[r2SCAN, harmonic] Ge2LaTc4 (#65), element: Ge: upper bound over lower bound of the lowest forbidden phonon frequency range (DFT-r2SCAN, 1 if there is none) = 1, DFT-r2SCAN zero point energy = 33.5 meV atom⁻¹, lattice vibrational entropy (r2SCAN, T = 298 K) = 217.0 J/(mol K), germanium phonon band centre ωav (r2SCAN) = 183 cm^-1, mean force constant of Ge (r2SCAN) = 153 N/m, one-dimensional root-mean-square displacement of germanium at 0 K from r2SCAN = 0.0373 Å
[harmonic phonons (r2SCAN+U, with PBE+U's Born charges)] Ba2NiO6U (#225): ratio of upper to lower edge of the lowest phonon band gap (r2SCAN+U, 1 if no gap) = 1.04, zero-point vibrational energy (ZPVE) calculated with r2SCAN+U = 49.9 meV atom⁻¹, S_vib (298 K, r2SCAN+U) = 262 J/(mol K), harmonic lattice specific heat at T = 298 K at the r²SCAN+U level = 211 J/(mol K), octahedral libration (tilt) frequency at the r²SCAN+U level (imaginary values given as negative) = 59 cm^-1
[PET-MAD, harmonic, on a structure that the potential relaxed and DFT didn't] Cu3YZn2 (#191), element: Y: MLIP ratio of the top to the bottom of the first phonon gap (1 if gapless) = 1, zero-point energy from a machine-learned potential = 27.1 meV atom⁻¹, MLIP vibrational entropy S_vib at 298 K = 219.0 J/(mol K), Y phonon band center (MLIP) = 115 cm^-1, mean force constant of Y from a machine-learned potential = 85 N/m, one-dimensional root-mean-square displacement of yttrium at 0 K (MLIP) = 0.0455 Å
[a learned potential, quasi-harmonic to first order, at constant pressure, on a structure that the potential relaxed and DFT didn't] Ti2PbC (P63/mmc): constant-pressure heat capacity at 300 K from a machine-learning potential = 82.8 J/(mol K)
[PET-OMAD-S (machine-learned potential)] CdSe2Zn (#8): coefficient of linear expansion at 300 K averaged over the three principal axes = 6.559 ppm/°C, overall Grueneisen parameter (T = 300 K) = 0.692, CP(T = 300 K) = 96.00 J/(mol K), standard entropy at 298.15 K = 160.96 J/(mol K)
[PET-OMAD-S (machine-learned potential)] N3Sc2Y (#139): lowest zone-centre optic mode frequency (negative when imaginary) = 166.8 cm^-1, coefficient of linear expansion at 300 K averaged over the three principal axes = 9.444 ppm/°C, overall Grueneisen parameter (T = 300 K) = 1.936, CP(T = 300 K) = 120.42 J/(mol K), standard entropy at 298.15 K = 110.28 J/(mol K)
[PET-OMat, harmonic (on a structure that the potential relaxed and DFT didn't)] H4NaV (#123): MLIP ratio of the top to the bottom of the first phonon gap (1 if gapless) = 1.58, zero-point energy from a machine-learned potential = 136.9 meV atom⁻¹, MLIP vibrational entropy S_vib at 298 K = 66.6 J/(mol K), constant-volume heat capacity CV at 298 K (MLIP, harmonic approximation) = 67.8 J/(mol K)
[harmonic phonons (r2SCAN+U, with PBEsol+U's Born charges)] Fe7O8Zn (#2): ratio of upper to lower edge of the lowest phonon band gap (r2SCAN+U, 1 if no gap) = 1, zero-point vibrational energy (ZPVE) calculated with r2SCAN+U = 52.9 meV atom⁻¹, S_vib (298 K, r2SCAN+U) = 352 J/(mol K), harmonic lattice specific heat at T = 298 K at the r²SCAN+U level = 336 J/(mol K)
[DFT (PBEsol)] cubic Laves phase Ir2La: lowest zone-centre optic mode frequency (negative when imaginary) = 57.28 cm^-1, coefficient of linear expansion at 300 K averaged over the three principal axes = 7.843 ppm/°C, overall Grueneisen parameter (T = 300 K) = 2.090, CP(T = 300 K) = 75.33 J/(mol K), standard entropy at 298.15 K = 128.91 J/(mol K)
[DFT (PBEsol)] nickeline (nickel arsenide) (NiAs), at 2 GPa: lowest zone-centre optic mode frequency (negative when imaginary) = 120.2 cm^-1, coefficient of linear expansion at 300 K averaged over the three principal axes = 11.26 ppm/°C, overall Grueneisen parameter (T = 300 K) = 1.925, CP(T = 300 K) = 48.46 J/(mol K), standard entropy at 298.15 K = 65.44 J/(mol K) [observed: NiAs (P63/mmc) at ambient pressure: standard entropy 45.38 J/(mol K) (single crystal, 298.15 K)]
[DFT (PBEsol)] indium(I) iodide (InI) (#63): lowest zone-centre optic mode frequency (negative when imaginary) = 23.94 cm^-1, coefficient of linear expansion at 300 K averaged over the three principal axes = 39.32 ppm/°C, overall Grueneisen parameter (T = 300 K) = 2.097, CP(T = 300 K) = 53.20 J/(mol K), standard entropy at 298.15 K = 116.92 J/(mol K) [observed: linear thermal expansion coefficient 17 10⁻⁶/K (along a, 295 K, room-temperature value quoted from Sidorov et al.), heat capacity 12.394 cal/(mol K) (298 K), standard entropy 31 cal/(mol K) (298 K)]
[PBEsol, harmonic] C3Li2N6Zr (#167): top-to-bottom frequency ratio of the lowest-lying gap in the PBEsol phonon spectrum (1 when there is no gap) = 1.09, E_ZPE from PBEsol phonons = 101.8 meV atom⁻¹, PBEsol vibrational entropy S_vib at 298 K = 222 J/(mol K)
[r2SCAN, harmonic] Al3Ni2Sc (#191), element: Sc: upper bound over lower bound of the lowest forbidden phonon frequency range (DFT-r2SCAN, 1 if there is none) = 1, DFT-r2SCAN zero point energy = 44.4 meV atom⁻¹, lattice vibrational entropy (r2SCAN, T = 298 K) = 151.2 J/(mol K), scandium phonon band centre ωav (r2SCAN) = 166 cm^-1, mean force constant of Sc (r2SCAN) = 80 N/m, one-dimensional root-mean-square displacement of scandium at 0 K from r2SCAN = 0.0499 Å
[PBEsol, quasi-harmonic to first order, at constant pressure] CaPdTl (#189): isobaric heat capacity Cp at 300 K (PBEsol) = 76.2 J/(mol K)
[PET-OMAD-S (machine-learned potential)] CaGaGeH (#156): standard entropy at 298.15 K = 110.88 J/(mol K)
[DFT (PBEsol)] AuCu3-type In3Sc: lowest zone-centre optic mode frequency (negative when imaginary) = 90.00 cm^-1, coefficient of linear expansion at 300 K averaged over the three principal axes = 18.81 ppm/°C, overall Grueneisen parameter (T = 300 K) = 2.009, CP(T = 300 K) = 101.60 J/(mol K), standard entropy at 298.15 K = 169.68 J/(mol K)
[DFT (PBE)] AlB2P3 (#44): coefficient of linear expansion at 300 K averaged over the three principal axes = 3.552 ppm/°C, overall Grueneisen parameter (T = 300 K) = 0.658, CP(T = 300 K) = 105.12 J/(mol K), standard entropy at 298.15 K = 85.26 J/(mol K)
[PET-OMAD-S (machine-learned potential)] AlAs2Ga2Sb (#119): lowest zone-centre optic mode frequency (negative when imaginary) = 60.31 cm^-1, coefficient of linear expansion at 300 K averaged over the three principal axes = 5.934 ppm/°C, overall Grueneisen parameter (T = 300 K) = 0.659, CP(T = 300 K) = 139.44 J/(mol K), standard entropy at 298.15 K = 202.02 J/(mol K)
[DFT (PBE)] periclase (magnesium oxide) (MgO): coefficient of linear expansion at 300 K averaged over the three principal axes = 11.61 ppm/°C, overall Grueneisen parameter (T = 300 K) = 1.597, CP(T = 300 K) = 38.50 J/(mol K), standard entropy at 298.15 K = 28.88 J/(mol K) [observed: linear thermal expansion coefficient 11 10⁻⁶/K (polycrystal, 293 K), Grüneisen parameter 1.52 (thermodynamic properties analysis), heat capacity 37 J/(mol K) (cubic, 311 K), standard entropy 27 J/(mol K) (298.15 K, evaluated compilation)]
[harmonic phonons (r2SCAN+U, with PBEsol+U's Born charges)] FeLi3MoO5 (#2): ratio of upper to lower edge of the lowest phonon band gap (r2SCAN+U, 1 if no gap) = 1, zero-point vibrational energy (ZPVE) calculated with r2SCAN+U = 66.3 meV atom⁻¹, S_vib (298 K, r2SCAN+U) = 172 J/(mol K), harmonic lattice specific heat at T = 298 K at the r²SCAN+U level = 193 J/(mol K)
[PET-OMAD-S (machine-learned potential)] alpha-titanium (Ti) (#194): lowest zone-centre optic mode frequency (negative when imaginary) = 135.9 cm^-1, coefficient of linear expansion at 300 K averaged over the three principal axes = 3.937 ppm/°C, overall Grueneisen parameter (T = 300 K) = 0.555, CP(T = 300 K) = 23.33 J/(mol K), standard entropy at 298.15 K = 30.18 J/(mol K) [observed: linear thermal expansion coefficient 8.35 10⁻⁶/K (hcp), Grüneisen parameter 1.2 (hcp, 293 K), heat capacity 24.8 J/(mol K) (α, 293 K), standard entropy 30.6 J/(mol K) (298 K)]
[harmonic phonons (r2SCAN+U, with PBEsol+U's Born charges)] FeNi3O4 (#12): ratio of upper to lower edge of the lowest phonon band gap (r2SCAN+U, 1 if no gap) = 1, zero-point vibrational energy (ZPVE) calculated with r2SCAN+U = 58.4 meV atom⁻¹, S_vib (298 K, r2SCAN+U) = 155.2 J/(mol K), harmonic lattice specific heat at T = 298 K at the r²SCAN+U level = 163.2 J/(mol K)
[DFT (PBEsol)] Ga3NP2 (#156): lowest zone-centre optic mode frequency (negative when imaginary) = 69.97 cm^-1, coefficient of linear expansion at 300 K averaged over the three principal axes = 6.762 ppm/°C, linear thermal expansion coefficient perpendicular to the c axis at 300 K = 9.181 ppm/°C, c-axis coefficient of thermal expansion (CTE) at 300 K = 1.922 ppm/°C, overall Grueneisen parameter (T = 300 K) = 0.974, CP(T = 300 K) = 127.56 J/(mol K)
[DFT (PBEsol)] matlockite-type BaFCl (P4/nmm): lowest zone-centre optic mode frequency (negative when imaginary) = 80.22 cm^-1, coefficient of linear expansion at 300 K averaged over the three principal axes = 21.90 ppm/°C, linear thermal expansion coefficient perpendicular to the c axis at 300 K = 25.95 ppm/°C, c-axis coefficient of thermal expansion (CTE) at 300 K = 13.80 ppm/°C, overall Grueneisen parameter (T = 300 K) = 1.817, CP(T = 300 K) = 73.47 J/(mol K)
[PET-OMAD-S (machine-learned potential)] L12 LaSn3 (Pm-3m): coefficient of linear expansion at 300 K averaged over the three principal axes = 16.23 ppm/°C, overall Grueneisen parameter (T = 300 K) = 1.857, CP(T = 300 K) = 100.96 J/(mol K), standard entropy at 298.15 K = 198.20 J/(mol K) [observed: linear thermal expansion coefficient 18.8 10⁻⁶/K (293 K)]
[a learned potential, harmonic, at constant volume, on a structure that the potential relaxed and DFT didn't] Ba2BrCoO3 (#129): constant-volume heat capacity CV at 298 K (MLIP, harmonic approximation) = 154.7 J/(mol K)
[DFT (PBEsol)] GeLi2Zn (#216): lowest zone-centre optic mode frequency (negative when imaginary) = 170.0 cm^-1, coefficient of linear expansion at 300 K averaged over the three principal axes = 23.97 ppm/°C, overall Grueneisen parameter (T = 300 K) = 1.508, CP(T = 300 K) = 91.56 J/(mol K), standard entropy at 298.15 K = 110.00 J/(mol K)
[DFT (PBEsol)] CaNi2As2 (I4/mmm): lowest zone-centre optic mode frequency (negative when imaginary) = 42.67 cm^-1, coefficient of linear expansion at 300 K averaged over the three principal axes = 17.85 ppm/°C, overall Grueneisen parameter (T = 300 K) = 2.152, CP(T = 300 K) = 123.20 J/(mol K), standard entropy at 298.15 K = 172.85 J/(mol K)
[DFT (PBEsol)] BaCaS2 (#123): coefficient of linear expansion at 300 K averaged over the three principal axes = 18.46 ppm/°C, overall Grueneisen parameter (T = 300 K) = 2.022, CP(T = 300 K) = 98.28 J/(mol K), standard entropy at 298.15 K = 148.08 J/(mol K)
[PET-OMAD-S (machine-learned potential)] zircon-type YAsO4 (I41/amd): lowest zone-centre optic mode frequency (negative when imaginary) = 90.10 cm^-1, coefficient of linear expansion at 300 K averaged over the three principal axes = 3.956 ppm/°C, overall Grueneisen parameter (T = 300 K) = 0.656, CP(T = 300 K) = 112.08 J/(mol K), standard entropy at 298.15 K = 115.62 J/(mol K) [observed: heat capacity 120.75 J/(mol K) (single crystal, 298.15 K)]
[r2SCAN, harmonic, at constant volume] LiLuO2 (I41/amd): CV(298 K) from r2SCAN harmonic phonons = 82.0 J/(mol K)
[DFT (PBEsol)] KH (Fm-3m) (remark: doubtful): coefficient of linear expansion at 300 K averaged over the three principal axes = 36.21 ppm/°C, overall Grueneisen parameter (T = 300 K) = 1.131, CP(T = 300 K) = 39.18 J/(mol K), standard entropy at 298.15 K = 50.36 J/(mol K) [observed: linear thermal expansion coefficient 31.9 10⁻⁶/K (295 to 543 K, in situ synchrotron powder XRD), heat capacity 38 J/(mol K) (298 K)]